Computed values

Task: estimate the GW (G0W0 from r²SCAN) result for Hg3Ta2O2F8 in P1 (start: r²SCAN).
Answer: computed band gap 3.07 eV

Task: estimate the r²SCAN result for Cu2Ru in I4/mmm.
Answer: computed band gap 0.00 eV

Task: estimate the HSE06 result for HgPbO2 in C2/c.
Answer: computed band gap 2.55 eV

Q: What does r²SCAN+rVV10 give for VLi3S4 in P-43m?
A: The computed band gap is 2.15 eV.

As measured, YAl3(BO3)4 (R32) has an optical gap of 7.5 eV (ultraviolet transmission cutoff).
Q: What does r²SCAN give for YAB (YAl3(BO3)4) in R32?
A: The computed band gap is 6.11 eV.

Q: What does DD-r²SCANH with spin-orbit coupling give for SnCs4SiP4 in I222?
A: The computed band gap is 2.33 eV.

Q: What does HSEsol give for AlBN2 in P3m1?
A: The computed band gap is 5.37 eV.

Q: What does HSE03 give for PdHfSi in F-43m?
A: The computed band gap is 0.84 eV.

Q: What does HSE06 give for calcium carbide-I in I4/mmm ([110] axis strained uniaxially by +1.5%)?
A: The computed band gap is 2.52 eV.

Q: What does HSE06@PBE give for ZrHfSi2O8 in I-4m2?
A: The computed band gap is 6.98 eV.

Task: estimate the r²SCAN+rVV10 result for SnCuCsBr6 in P1.
Answer: computed band gap 0.83 eV

Q: What does HSE06 give for AcZn3N3 in R-3c?
A: The computed band gap is 1.60 eV.